Calculated properties

Q: What does DFT-PBEsol give for rocksalt titanium(IV) carbide (at 6 GPa)?
A: The a is 4.262 Å, the volumetric mass density is 5.137 g/cm^3, the mean NN distance is 2.131 Å, the shortest C–neighbor distance in the first coordination shell is 2.131 Å, the distance from C to its farthest first-shell neighbor is 2.131 Å and the change in cell volume is -2.127 %.
In experiments on TiC (NaCl (B1) type, Fm-3m) at ambient pressure, a = 4.329 Å (stoichiometric composition). In experiments on TiC (face centered cubic, Fm-3m) at ambient pressure, the density is 4.92 g/cm³.

Q: What does DFT-PBEsol give for C54 TiSi2 (Fddd) (-0.75% uniaxial strain along [010])?
A: The a is 4.765 Å, the b lattice parameter is 8.120 Å, the length of lattice vector c is 8.498 Å, the volumetric mass density is 4.203 g/cm^3, the mean NN distance is 2.522 Å and the shortest Ti–neighbor distance in the first coordination shell is 2.534 Å.
Experimentally, TiSi2 (Fddd) has a = 4.8, b = 8.27, c = 8.55 Å (quoted from Rosenkranz and Frommeyer, on the paper's own axes). Experimentally, unstrained TiSi2 (orthorhombic, Fddd) has a density of 3.9 g/cm³.